Simulation summary

* (La2O3)0.77(Lu2O3)0.23 glass: r2SCAN+rVV10 (remark: a learned potential made the glass) vibrational entropy at 300 K 3.22 k_B per atom, zero-point energy 48.5 meV/atom
* MgLa2CoC (space group P4/mmm, no. 123): PBEsol+DMFT electronic heat capacity coefficient γ 9.615 mJ/(mol K²)
* orthorhombic gallium(III) selenide (Ga2Se3) (space group Imm2, no. 44): DFT (PBEsol) lowest optical phonon at the zone centre (negative if imaginary) 44.92 cm⁻¹, mean linear thermal expansion coefficient at 300 K 9.957 10⁻⁶/K, mean Grüneisen parameter at 300 K 0.594, heat capacity at constant pressure at 300 K 118.50 J/(mol K), entropy at 298.15 K 185.80 J/(mol K) [lab value: Ga2Se3 (cubic zinc blende with disordered cation vacancies, F-43m): heat capacity 120.6 J/(mol K) (powder, 298 K, Tian-Calvet and relaxation calorimetry); Ga2Se3 (monoclinic, Cc): linear thermal expansion coefficient 8.9 10⁻⁶/K; Ga2Se3 (phase not stated): standard entropy 192.1 J/(mol K) (298 K)]
* VReSe3Te (space group Pm), -3% biaxial strain in the (001) plane: PBEsol+DMFT electronic heat capacity coefficient γ 5.100 mJ/(mol K²)
* CrWCo10 (space group Cm, no. 8): PBEsol+DMFT electronic heat capacity coefficient γ 95.03 mJ/(mol K²)
* LiBa2AlGe2 (space group Ibam, no. 72): DFT (r2SCAN) energy above hull 0.0 meV/atom, cohesive energy 3.46 eV/atom, states at Fermi level 0.07 per eV per atom, unenhanced Sommerfeld coefficient 1.02 mJ/(mol K²), density 4.64 g/cm³
* RhPd2Pt (space group P4/mmm, no. 123): DFT (r2SCAN) energy above hull 60 meV/atom, cohesive energy 4.80 eV/atom, states at Fermi level 1.30 per eV per atom, unenhanced Sommerfeld coefficient 12.24 mJ/(mol K²), density 14.31 g/cm³, formation energy with spin-orbit coupling 0.031 eV/atom
* Li5CuO3 (space group Imm2, no. 44): r2SCAN+U, harmonic, at constant volume harmonic heat capacity at 298 K by r2SCAN+U 167.4 J/(mol K)
* CoPdNi (space group Imm2, no. 44), ε_biax = -0.8% in the (001) plane: PBEsol+DMFT electronic heat capacity coefficient γ 93.78 mJ/(mol K²)
* CaAu2F8 (space group I422): DFT (r2SCAN) isochoric heat capacity (50 K) 59 J/(mol K), isochoric heat capacity (100 K) 125 J/(mol K), isochoric heat capacity (200 K) 197 J/(mol K), isochoric heat capacity (298 K) 230 J/(mol K), isochoric heat capacity (600 K) 261 J/(mol K), isochoric heat capacity (1000 K) 270 J/(mol K)
* Bi2OS2 (space group C2/m, no. 12): r2SCAN+rVV10 vibrational entropy (50 K) 31.0 J/(mol K), vibrational entropy (100 K) 70.5 J/(mol K), vibrational entropy (200 K) 132.0 J/(mol K), vibrational entropy (298 K) 175.0 J/(mol K), vibrational entropy (600 K) 257.5 J/(mol K), vibrational entropy (1000 K) 320.0 J/(mol K)
* Zr4CoAg (space group P4/mmm, no. 123), (110) slab, thickness t = 4.5 Å: PBEsol+DMFT electronic heat capacity coefficient γ 15.978 mJ/(mol K²)